Compound, Space group, Case, measured, Theory, Result
TlScF6, "R-3, #148", -, -, M06-SX, theoretical lowest direct bandgap 7.055 eV
ordered Ga0.5Al0.5Se0.875S0.125, "P3m1, #156", -, -, LDA, theoretical lowest direct bandgap 1.030 eV
KCdIrH6, "F-43m, #216", -, -, HSE06, theoretical lowest direct bandgap 4.552 eV
Na5H4F, C2/m, -, -, HSE06, theoretical lowest direct bandgap 5.636 eV; hole effective mass (harmonic mean over directions) 1.583 mₑ
SrO2, C2/c, at 7.5 GPa, -, GLLB-SC, theoretical lowest direct bandgap 5.893 eV
ordered YSc0.5In0.5N2, "Cmmm, #65", -, -, DD-RSH-CAM, theoretical lowest direct bandgap 1.926 eV
CuAlBr4 (copper(I) tetrabromoaluminate), "I-4, #82", lattice parameters set to CuGaBr4 values, "unstrained CuAlBr4 (P-42c): optical gap 4.39 eV (powder, diffuse reflectance onset)", HSE06, theoretical lowest direct bandgap 4.223 eV; G_VRH 4.86 GPa; E_VRH 11.15 GPa; elastic stiffness coefficient c11 9.81 GPa; elastic stiffness coefficient c12 -0.65 GPa; elastic stiffness coefficient c13 5.20 GPa
As2O5 (arsenic(V) oxide), "P63/mmc, #194", -, -, revM06, theoretical lowest direct bandgap 5.255 eV
La4PdO8, "Cmmm, #65", -, -, DD-r2SCANH, theoretical lowest direct bandgap 3.445 eV
SrLa2PbO6, "R-3, #148", -, -, PBEsol0, theoretical lowest direct bandgap 5.116 eV
ordered PbS0.5Se0.5, "I41/amd, #141", under 2 GPa, "PbS0.5Se0.5 (alloy, Fm-3m) at ambient pressure: band gap 0.33 eV (300 K)", r2SCAN+rVV10, theoretical lowest direct bandgap 0.438 eV
delafossite silver indium oxide, -, +1% strain applied along the [11-20] axis, "unstrained AgInO2 (3-layer polytype, R-3m): smallest direct gap 3.0 eV (powder, diffuse reflectance)", r2SCANh, theoretical lowest direct bandgap 2.377 eV
ordered GaP0.6As0.4, "Imm2, #44", lattice parameters set to Al5P3As2 values, "GaP0.6As0.4 (alloy, F-43m): smallest direct gap 2.16 eV (polycrystal, 1e+17 carriers per cm³, 300 K, electroreflectance)", LDA, theoretical lowest direct bandgap 1.177 eV
CaCdAs, "C2/m, #12", -, -, SCAN, theoretical lowest direct bandgap 1.467 eV
Rb2SeSO5, "P1, #1", -, -, GW (G0W0 from HSE06), theoretical lowest direct bandgap 7.422 eV
Ga2Al3NP4, "R3m, #160", -, -, r2SCAN, theoretical lowest direct bandgap 0.745 eV
La2O3 (lanthana), "R-3c, #167", -, "La2O3 (C-form, Ia-3): optical gap 5.6 eV (film, onset of strong absorption, UV absorption edge)", GW (G0W0 from r2SCAN), theoretical lowest direct bandgap 5.487 eV
CaHF (calcium hydride fluoride), "Pmmn, #59", -, -, GW (G0W0 from PBE), theoretical lowest direct bandgap 5.161 eV; median photon energy of the optical transitions 12.18 eV
ScInGaCoO6, R3, -, -, r2SCAN+rVV10, theoretical lowest direct bandgap 2.264 eV
ordered Mg0.75Zn0.25S0.25Te0.75, "R3m, #160", -, -, HSE06, theoretical lowest direct bandgap 2.288 eV
ordered In0.5Ga0.5N, "P-3m1, #164", -, "In0.5Ga0.5N (alloy, wurtzite, P63mc): band gap 1.75 eV (film, 295 K, optical absorption)", PBEsol, theoretical lowest direct bandgap 0.441 eV
ordered Cd0.75Zn0.25O, "P-43m, #215", -, "Cd0.75Zn0.25O (alloy, Fm-3m): optical gap 2.8 eV", r2SCAN+D3(BJ)-ATM, theoretical lowest direct bandgap 0.200 eV
ordered Mg0.25Zn0.75O, "Pm, #6", -0.75% strain applied along the [001] axis, "Mg0.25Zn0.75O (alloy, wurtzite, P63mc): band gap 3.8 eV (film, 300 K, optical absorption)", HSE06@PBE, theoretical lowest direct bandgap 3.135 eV
cotunnite hafnia, "Pnma, #62", +1% strain applied along the [010] axis, "unstrained HfO2 (monoclinic, P21/c): smallest direct gap 5.61 eV (powder, 300 K, diffuse reflectance)", r2SCAN, theoretical lowest direct bandgap 4.060 eV